{"compound": "Ca2SnO4", "space_group": "Pbam", "system": "-1.5% biaxial strain in the (001) plane", "method": "PET-MAD-S 1.6 (machine-learned potential)", "lowest optical phonon frequency at Γ (imaginary shown as negative) [cm^-1]": 109.0}
{"compound": "MgZn5S3Se3", "space_group": "P3m1, no. 156", "system": "under biaxial strain of +1.2% in the (0001) plane", "method": "r²SCAN", "strain energy Es [meV per atom]": 2.585, "mean in-plane stress σ∥ (positive = tensile) [GPa]": 1.564}
{"compound": "Ru2FeSn", "space_group": "Fm-3m, no. 225", "method": "r²SCAN", "formation energy per atom [eV atom⁻¹]": -0.10}
{"compound": "Na2PaNpTe4", "space_group": "P2/m, no. 10", "method": "r2SCAN+rVV10", "formation energy per atom [eV atom⁻¹]": -1.20}
{"compound": "YAl3N4", "space_group": "Cm, no. 8", "method": "r²SCAN", "effective mass of electrons at an angle of 2° to the normal of the ab plane [mₑ]": 0.27, "me* along b [mₑ]": 0.28, "electron mass 2° off the a-axis [mₑ]": 0.35}
{"compound": "Ba4Ta2O9", "space_group": "P63/m, no. 176", "method": "r²SCAN", "modulus of rigidity [GPa]": 35, "elastic modulus (E) [GPa]": 91}
{"compound": "CaNiN", "space_group": "P42/mmc, no. 131", "method": "optB86b-vdW", "cell volume per atom [Å³/atom]": 14.6, "experiment": "volume = 14.98 Å³/atom (diffraction)"}
{"compound": "La2Ga3Ge2", "space_group": "C2/m, no. 12", "method": "r²SCAN", "real part of the dielectric function at 633 nm": 7.7, "imaginary permittivity ε″ at 633 nm": 23}
{"compound": "CuHfF6", "space_group": "C2/m, no. 12", "method": "r²SCAN", "cohesive energy with SOC [eV atom⁻¹]": 5.08}
{"compound": "AmBO3", "space_group": "Pnma", "method": "r²SCAN", "formation energy per atom [eV atom⁻¹]": -3.02}
{"compound": "Li3Pm2TbSe6", "space_group": "C2/m, no. 12", "method": "r²SCAN", "cell volume per atom [Å³/atom]": 24.2}
{"compound": "Ba2Cu3", "space_group": "R-3m, no. 166", "method": "r²SCAN", "formation energy per atom [eV atom⁻¹]": 0.07}
{"compound": "Ra3Tc2O7", "space_group": "I4/mmm, no. 139", "method": "r²SCAN", "hull distance [meV per atom]": 7, "atomisation energy per atom [eV atom⁻¹]": 5.45, "mass density [g/cc]": 8.90, "formation enthalpy with spin-orbit coupling [eV atom⁻¹]": -2.386}
{"compound": "Tl4Ce3YS8", "space_group": "R-3m, no. 166", "method": "r2SCAN+rVV10", "formation energy per atom [eV atom⁻¹]": -1.69}
{"compound": "Cu6TiTaS8", "space_group": "P-4m2", "method": "r²SCAN", "bulk modulus B [GPa]": 40}
{"compound": "La3Si2", "space_group": "P4/mbm, no. 127", "method": "PBE0", "cell parameter a [angstrom]": 7.931, "unit-cell parameter c [angstrom]": 4.489, "experiment": "a = 7.87, c = 4.5 Å"}
{"compound": "HfTe", "space_group": "P-6m2, no. 187", "system": "P = 2 GPa", "method": "r²SCAN", "volumetric strain [%]": -1.826}
{"compound": "CaY2Se4", "space_group": "Pnma, no. 62", "method": "r2SCAN+rVV10 shifted to the HSE06 gap", "static refractive index n(0)": 2.51, "high-frequency relative permittivity": 6.31, "refractive index at 589 nm": 2.71, "long-wavelength refractive-index anisotropy": 0.073, "refractive-index anisotropy at 589 nm": 0.102, "energy at which direct absorption first reaches 1 per micrometre [eV]": 2.73}
{"compound": "Pd8PtZn2", "space_group": "C2/m, no. 12", "method": "r²SCAN", "ε2^inter(0.5 eV)": 104, "ε2^inter(0.75 eV)": 77, "ε2^inter(1 eV)": 59, "ε2^inter(1.25 eV)": 45, "ε2^inter(1.5 eV)": 35, "ε2^inter(2 eV)": 21}
{"compound": "Tb3FeGaS7", "space_group": "P63, no. 173", "method": "r2SCAN and HSE06", "centre of the most intense infrared absorption band [cm^-1]": 198, "IR intensity of the most intense mode [km/mol]": 1878, "total IR intensity [km/mol]": 5331, "highest polar LO phonon frequency [cm^-1]": 403}
{"compound": "Mn(BH4)2", "space_group": "P-4n2, no. 118", "method": "r2SCAN shifted to the HSE06 gap", "energy at which direct absorption first reaches 1 per micrometre [eV]": 5.51, "calculated absorption threshold measured from the band-gap energy [eV]": 0.18, "energy at which direct absorption first reaches 10 per micrometre [eV]": 5.58, "direct absorption coefficient at 589 nm [per μm]": 0.00, "ideal solar cell efficiency for a 0.5 μm thick absorber with direct absorption only [%]": 0.0}
{"compound": "Na3UV2S6", "space_group": "C2/m, no. 12", "method": "r2SCAN shifted to the HSE06 gap", "calculated absorption threshold measured from the band-gap energy [eV]": 0.11, "energy at which direct absorption first reaches 10 per micrometre [eV]": 1.55, "direct absorption coefficient at 589 nm [per μm]": 36, "ideal solar cell efficiency for a 0.5 μm thick absorber with direct absorption only [%]": 27.3}
{"compound": "P-6m2 NbN (10-10)/Fm-3m Cs2PtCl6 (100) interface", "method": "r2SCAN+rVV10", "shortest interatomic distance across the interface [angstrom]": 3.20, "interface dipole [eV]": 0.253}
{"compound": "C14H28CoN2O16P4", "space_group": "P-1, no. 2", "method": "r2SCAN+rVV10", "calculated band gap [eV]": 1.97}
{"compound": "Sr2CaNi7B2", "space_group": "R-3m", "method": "r²SCAN", "remark": "metallic, and in good metals electrons carry most of the heat", "bulk/shear modulus ratio": 2.06, "longitudinal wave velocity [km s⁻¹]": 5.09, "transverse sound velocity [km s⁻¹]": 2.76, "average sound velocity [km s⁻¹]": 3.08, "Debye characteristic temperature [K]": 381, "minimal lattice thermal conductivity (k_min) [W/(m·K)]": 1.0}
{"compound": "Tc2Ru2C", "space_group": "P63/mmc, no. 194", "method": "r²SCAN", "modulus of rigidity [GPa]": 193, "elastic modulus (E) [GPa]": 488}
{"compound": "SrAgSb2", "space_group": "Pnma, no. 62", "method": "r2SCAN+rVV10", "CIE L*": 70, "CIELAB a* (+ red, − green)": -5, "colour coordinate b*": 12, "CIELAB chroma C*": 13}
{"compound": "Tm4Ni13C4", "space_group": "Cmmm, no. 65", "method": "r²SCAN", "bulk modulus B [GPa]": 178}
{"compound": "HfZrS3Se", "space_group": "Cm", "method": "HSE06+D3(BJ)", "calculated band gap [eV]": 1.26}
{"compound": "CdP2", "space_group": "I4122, no. 98", "system": "Ge on the P site, under the most favorable growth conditions for the defect", "method": "r2SCAN with HSE06 band edges", "remark": "further charges may be stable", "formation energy at the VBM for charge state +1 [eV]": 1.28, "formation energy at the VBM for charge state 0 [eV]": 1.60, "formation energy at the VBM for charge state -1 [eV]": 1.75}
{"compound": "LaScO3", "space_group": "P21/m", "system": "neutral Sc-on-La antisite, 30-atom cell, from the pure elements", "method": "SevenNet-0+D3(BJ) (machine-learned potential)", "E_form [eV]": 1.13}
{"compound": "NaGdCoWO6", "space_group": "P21, no. 4", "method": "r2SCAN+U", "hull distance [meV per atom]": 0.0, "mass density [g/cc]": 7.39}